With r2SCAN+rVV10, we obtain for AgAlSiSe4 in I-4 (at 300 K) a 100 × F_cubic/F_harmonic at classical thermal displacements of 18, a four-phonon percentage of the total scattering rate of heat-carrying phonons of 14 and a percentage of κ_lat carried by phonon coherences of 4.
Calculations on Pr₈C₈Cl₅ in P2₁/c, #14 with DFT (r2SCAN) yield a density of electronic states at ε_F of 0.25 per eV per atom.
As measured, FeSO4·H2O (C2/c) has a volume of 10.12 Å³/atom (diffraction). Calculations on kieserite-type FeSO₄·H₂O with revPBE+D3 (remark: D3 may have made this false) yield a volume per atom of 10.2 Å³/atom.
Calculations on rock salt SrO with DFT (r2SCAN) yield a Frohlich constant for electrons of 2.56, a binding energy of the electron polaron of 154 meV, an effective mass of the electron polaron of 0.91 m_0, a Fröhlich coupling constant α for holes of 4.31, an E_bind of the hole polaron of 268 meV and a hole polaron effective mass of 4.9 m_0.
With DFT (r2SCAN), we obtain for iron uranium selenide (FeU₂Se₅) in C2/c, #15 a 11 component of the elastic stiffness tensor in Voigt notation of 113 GPa, a 12 component of the elastic stiffness tensor in Voigt notation of 49.1 GPa, a 13 component of the elastic stiffness tensor in Voigt notation of 52.1 GPa, a 22 component of the elastic stiffness tensor in Voigt notation of 90.2 GPa, a 23 component of the elastic stiffness tensor in Voigt notation of 64.0 GPa and a 33 component of the elastic stiffness tensor in Voigt notation of 127 GPa.
With DFT (r2SCAN), we obtain for ScNiAuIn intermetallic in F4̄3m, #216 a density of electronic states at ε_F of 0.55 per eV per atom.
With DFT (PBEsol), we obtain for Ti₅Ir₃ intermetallic in P4/mmm, #123 a ΔE_f of -0.74 eV per atom.
With DFT (LDA), we obtain for vanadium nitride (V₄N) in Pm3̄m, #221 (+0.5% (110) biaxial strain) a DOS within ~0.2 eV of E_F of 1.201 states/eV per atom, an E(ε) − E(0) of -0.025 meV per atom and a ⟨σ_∥⟩ (tension positive) of -0.159 GPa.
Calculations on sodium lithium cadmium telluride (NaLiCdTe₂) in P3m1, #156 with r2SCAN+rVV10 yield an electron density-of-states effective mass of 0.15 m_0, an effective DOS N_c (T = 300 K) of 1.5e+18 cm⁻³, a ΔE to next CB of 2.32 eV, an effective hole mass of 1.2 m_0, a density of states effective mass of holes of 2.0 m_0 and a hole effective density of states (Nv) at 300 K of 7.1e+19 cm⁻³.
Calculations on FePd₄Zn₃ intermetallic in P4/mmm, #123 with DFT (r2SCAN) yield a largest sphere-integrated spin magnetic moment of 3.36 μ_B.
With r2SCAN+rVV10 with HSE06 band edges, we obtain for S on Si's site in GeSiS3 in P21/c a zero-phonon line for electron capture in charge state -1 of 1.30 eV, a reorganization energy for electron capture by the q = -1 defect of 0.64 eV, a mean phonon energy ħω for electron capture at q = -1 of 35 meV, a classical ΔE_b for nonradiative electron capture at charge -1 of 0.17 eV, a luminescence band maximum for radiative capture of an electron by the defect with charge -1 of 0.66 eV and an emission linewidth at 300 K for electron capture by the -1 charge state of 0.46 eV.
With r2SCAN with HSE06 band edges, we obtain for v(Ga) in silver gallium aluminum oxide (Ag₂GaAlO₄) in P3̄m1, #164 (at the chemical potentials of the host's decomposition phases) (remark: further charges may be stable) a defect formation energy of the +1 charge state for E_F at the valence band edge of 5.74 eV, a defect formation energy of the -1 charge state for E_F at the valence band edge of 6.95 eV, a defect formation energy of the -2 charge state for E_F at the valence band edge of 7.31 eV and a defect formation energy of the -3 charge state for E_F at the valence band edge of 8.57 eV.
Calculations on neodymium yttrium sulfide (NdY₃S₆) in P2₁/m, #11 with DFT (r2SCAN) yield a B/G of 2.13, a longitudinal wave speed c_L of 5.41 km s⁻¹, a shear wave velocity of 2.91 km s⁻¹, an average sound velocity of 3.25 km s⁻¹, a T_Debye of 336 K and a κ_min of 0.76 W m-1 K-1.
Calculations on Al(Zn) in CdZn₄Se₄S in Imm2, #44 (4d site at (0, 0.4, 0.02), at the chemical potential limit giving the lowest defect formation energy) with r2SCAN with HSE06 band edges yield a formation energy (E_F = E_g/2) of -0.24 eV.
Experimentally, InN (F-43m) has a highest zone-centre phonon of 457 cm⁻¹ (film, Raman scattering). With PET-MAD-S 1.6 (machine-learned potential), we obtain for hexagonal InN (remark: without LO-TO splitting) an ω_max(Γ) of 570 cm^-1.
With DFT (r2SCAN), we obtain for manganese iron boride (MnFeB₂) in Pmc2₁, #26 a shear modulus G of 176 GPa, an elastic modulus (E) of 404 GPa, a Poisson coefficient of 0.15, a mass per unit volume of 6.61 g/cc, a bulk modulus −V(∂P/∂V) of 189 GPa and a universal anisotropy index (5G_V/G_R + K_V/K_R − 6) of 0.14.
Calculations on HfTiMoAg in P4mm with DFT (PBEsol) yield a θ_D from the mean sound velocity of 271.6 K.
With r2SCAN+rVV10, we obtain for amorphous Zr77Nb23 oxide (remark: a learned potential made the glass) a Cahill-Pohl lower limit to the thermal conductivity at 300 K of 1.0 W m-1 K-1, a high-temperature limit of the Cahill-Pohl minimum thermal conductivity of 1.2 W m-1 K-1, a longitudinal sound velocity of 5.73 km s⁻¹ and a transverse acoustic velocity of 2.93 km s⁻¹.
Calculations on BeZnSi₂Sb₃P in P1, #1 with PET-OMat-S (machine-learned potential) yield a polycrystalline shear wave velocity of 2.902 km s⁻¹ and a θ_D from the mean sound velocity of 331.5 K.
Calculations on tantalum niobium telluride (Ta₅NbTe₁₂) in C2/m, #12 with r2SCAN+rVV10 yield a mean atoms-in-molecules (AIM) basin volume for Ta of 15.7 Å³, a mean atoms-in-molecules (AIM) basin volume for Nb of 15.5 Å³ and a mean atoms-in-molecules (AIM) basin volume for Te of 33.4 Å³.
With DFT (r2SCAN), we obtain for MgIn2GeO6 in R3 a Ge 4p electron count per atom (filled states) of 0.9, a band center ε_4p − E_VBM of occupied Ge states of -4.01 eV, an O 2p electron count per atom (filled states) of 5.0 and a band center ε_2p − E_VBM of occupied O states of -2.05 eV.
Calculations on VAu₃ intermetallic in P4/mmm, #123 with DFT (r2SCAN) yield a V–Au nearest-neighbor distance of 2.77 Å and an Au–Au nearest-neighbor distance of 2.90 Å.
With DFT (r2SCAN), we obtain for the (001) face of Mn₃Fe intermetallic in Pmmm, #47 a γ_surf of 1.74 J/m^2.
With hybrid DFT (HSE06), we obtain for C₁₂H₁₉BiCl₂N₂ in P1̄, #2 a calculated E_gap of 4.66 eV.
With DFT (r2SCAN), we obtain for yttrium tin sulfide (Y₂SnS) in R3m, #160 a S 3p electron count per atom (filled states) of 4.5 and an occupied S 3p band center relative to the Fermi level of -5.32 eV.
With HSE12s+SOC, we obtain for Li₂ZnIn₂Se₄S in Cm, #8 a volume per atom of 24.8 Å³/atom.
With PET-OMAD-S (machine-learned potential), we obtain for copper indium aluminum oxide (Cu₂InAlO₄) in P2/m, #10 a lowest Γ-point phonon frequency excluding acoustic modes (imaginary reported as negative) of 38.47 cm^-1.
With r2SCAN+rVV10, we obtain for Ac(100) with an Al(100) overlayer a W_sep of 1.95 J/m^2, a shortest distance across the interface of 3.39 Å and a work function of Al minus that of Ac of 1.63 eV.
With r2SCAN + SOC, we obtain for BaIn2P2 in P21/m (remark: The undoped crystal's own electrons and holes change the coefficient by 10 μV/K or more up to 10¹⁹ per cm³ at 900 K, and the second set's often at heavier doping and lower temperature too. Those values hang on the gap, and on giving electrons and holes the same relaxation time. r2SCAN usually makes a gap too narrow. HSE06 gives these bands a gap of 0.96 eV) a 600 K conductivity-to-relaxation-time ratio (undoped) of 0.0056 ×10¹⁸ per Ω m s and a 900 K conductivity-to-relaxation-time ratio (undoped) of 0.094 ×10¹⁸ per Ω m s.
Calculations on C₆H₂₀FeN₁₄O₈ in P1̄, #2 with r2SCAN+rVV10 yield a mean atoms-in-molecules (AIM) basin volume for Fe of 9.4 Å³, a mean atoms-in-molecules (AIM) basin volume for C of 7.4 Å³, a mean atoms-in-molecules (AIM) basin volume for O of 18.3 Å³, a mean atoms-in-molecules (AIM) basin volume for N of 13.1 Å³ and a mean atoms-in-molecules (AIM) basin volume for H of 2.6 Å³.
Calculations on Ni₃Co₃Ga₂ intermetallic in Pmmm, #47 with DFT (PBEsol) yield a volume per atom of 11.0 Å³/atom.
Measurements on CuCrO2 (R-3m) find a bulk modulus of 156 GPa (delafossite, powder, 298 K, 3rd-order Birch-Murnaghan fit, high-pressure XRD). With r2SCAN+U, we obtain for copper chromium oxide (CuCrO₂) in R3̄m, #166 a bulk modulus K of 174 GPa.